Calculated properties

DFT (r2SCAN) run on LaCrSi2 (Cmcm) finished: field gradient Vzz (La) = -1.63 ×10²¹ V/m², field gradient's asymmetry (La) = 0.30, quadrupole coupling size (La) = 8.11 MHz, highest NQR line (La) = 1.72 MHz, field gradient Vzz (Cr) = 1.38 ×10²¹ V/m², field gradient's asymmetry (Cr) = 0.16
hybrid DFT (HSE06) run on Hg2VF8 (C2/m) finished: calculated band gap = 3.38 eV
hybrid DFT (HSE06) run on C7H12Li2O11S(1 -1 0) surface (P-1), top layer Li, then O and H, from the bulk band edges finished: surface ionization energy = 5.88 eV
r²SCAN+rVV10 run on C2/m MgV2O6(10-1) on Fd-3m Si(110), fit 4 finished: work of separation = 1.51 J/m², shortest distance across = 1.66 Å, interface dipole = -0.0792 eV
DFT (r2SCAN) run on NiRh2Zn3 (P-3m1) finished: bulk modulus = 187 GPa
MS2 run on YAg4Al8 (C2/m), Ag_Al× (12-fold site), 26-atom cell finished: density of states within about 0.4 eV of the Fermi level = 0.268 states/eV per atom
DFT (r2SCAN) run on SnB2S4(1 0 0) surface (P21/c), top layer S, then Sn finished: outer atoms move out from slab middle (S) = 0.03 Å
DFT (r2SCAN) run on Cu2InGaTe4 (I-4) finished: shear modulus = 25 GPa, Young's modulus = 64 GPa
r²SCAN+U run on La2CrSbO7 (Imma) finished: site moments (Cr) = 2.53 μB
DFT (r2SCAN) run on SrIn3 (P63/mmc) finished: unscreened plasma energy of free electrons = 5.17 eV, least unscreened plasma energy over polarisations = 4.59 eV, lowest plasmon = 10.89 eV, plasmonic quality −ε1/ε2 at 633 nm = 0.92, sunlight absorbed by an opaque piece = 29 %, daylight through a 10 nm film = 25 %
DFT (r2SCAN) run on Ca2Cu2Zn3 (C2/m) (remark: metallic, and in good metals electrons carry most of the heat) finished: bulk over shear modulus = 2.11, longitudinal sound speed = 4.35 km/s, transverse sound speed = 2.34 km/s, mean sound speed = 2.61 km/s, Debye temperature = 292 K, minimum lattice thermal conductivity = 0.71 W/(m K)
r²SCAN+rVV10 run on RbTiPo2 (C2/c) finished: energy above hull = 0.0 meV/atom, cohesive energy = 3.44 eV/atom, density = 5.71 g/cm³, formation energy with spin-orbit coupling = -0.691 eV/atom
DFT (r2SCAN) run on ordered ScGe0.5Si0.5 (P21/m) finished: reflectance (450 nm) = 45 %, reflectance (550 nm) = 41 %, reflectance (633 nm) = 41 %, reflectance (650 nm) = 42 %
DFT (r2SCAN) run on TaMo3 (P21/m) finished: states at the Fermi level per eV per atom of its element (Ta 5d) = 0.30, states at the Fermi level per eV per atom of its element (Mo 4d) = 0.33
DFT (r2SCAN) run on Pd9Au2In (P4/mmm) finished: nearest neighbours (Pd–Au) = 2.80 Å, nearest neighbours (Pd–Pd) = 2.80 Å, nearest neighbours (Pd–In) = 2.81 Å
SevenNet-l3i5 (machine-learned potential) run on SnGe4Se4Te (R3m), +0.75% biaxial strain in the (0001) plane finished: lowest optical phonon at the zone centre (negative if imaginary) = 27.85 cm⁻¹
DFT (LDA) run on chalcopyrite CdSiAs2 finished: calculated band gap = 0.65 eV; vs expt.: band gap = 1.55 eV
r²SCAN+D3(BJ)-ATM run on ordered In0.875Ga0.125P (Fmm2), P_In× (site 2 of 3), 32-atom cell, from the pure elements finished: defect formation energy = 2.77 eV
PBEsol+DMFT run on MgCr2Cl6 (C2/m) finished: largest lasting moment of a d shell in the paramagnet = 3.942 μB, largest instantaneous moment of a d shell = 3.990 μB
r²SCAN+U run on Cu2MnGeO4 (C222) finished: calculated band gap = 1.48 eV
HSE06+D3(BJ) run on Sn3S4Se2 (P3m1) finished: calculated widest gap near the Fermi level = 1.649 eV, calculated gap between filled and empty levels = 1.649 eV
PBE0 run on filled skutterudite EuOs4Sb12 finished: energy of formation = -0.27 eV/atom
r²SCAN+rVV10 run on AuVTe4 (P21/c) finished: site moments (Au) = -0.07 μB, site moments (V) = 2.16 μB
DFT (r2SCAN) run on LaYPdGa (Amm2) finished: absorption of a small sphere in water (400 to 700 nm) = 22 μm²/μm³, absorption of a small sphere in water (700 to 1350 nm) = 6.5 μm²/μm³
DFT-PBEsol run on Rb2CaMgBi2 (P-4m2) finished: energy of formation = -0.61 eV/atom
DFT (r2SCAN) run on Sr3Ir3Ga8 (Immm) finished: colour CIELAB (L*) = 76, colour CIELAB (a*) = -1, colour CIELAB (b*) = 0.00, colour CIELAB (C*) = 1
DFT (r2SCAN) run on In3AlO6 (R-3) finished: lattice thermal conductivity along a at 300 K by the Boltzmann equation in r2SCAN = 13.59 W/(m K), lattice thermal conductivity along b at 300 K by the Boltzmann equation in r2SCAN = 13.59 W/(m K), lattice thermal conductivity along c at 300 K by the Boltzmann equation in r2SCAN = 11.21 W/(m K), free path beyond which half of the heat is carried at 300 K by the Boltzmann equation in r2SCAN = 129.2 nm, mean lattice thermal conductivity with one isotope of each element at 300 K by the Boltzmann equation in r2SCAN = 12.81 W/(m K), share of the heat-carrying phonons' scattering that is by four-phonon collisions at 300 K by the Boltzmann equation in r2SCAN = 2.9 %
r²SCAN+U run on Zn2V3O8 (R-3m) finished: elastic constant (C11) = 317 GPa, elastic constant (C12) = 117 GPa, elastic constant (C13) = 104 GPa, elastic constant (C33) = 207 GPa, elastic constant (C44) = 30.6 GPa, elastic constant (C14) = 19.2 GPa
r²SCAN with HSE06 band edges run on AgAl3As2Se2 (P-4m2), As_Se, in the growth that favours it most (remark: further charges may be stable) finished: formation energy with Fermi level in mid gap = 0.58 eV
r²SCAN+rVV10 run on CoS2 (100)/Sb2S3 (100) finished: shortest distance across = 3.17 Å, interface dipole = 0.01 eV
hybrid DFT (HSE06) run on Rb3CePu2O9 (Cm) finished: calculated band gap = 2.26 eV
r²SCAN+rVV10 run on C19H16N2 (P-1) finished: mean electron mass = 2.80 m_e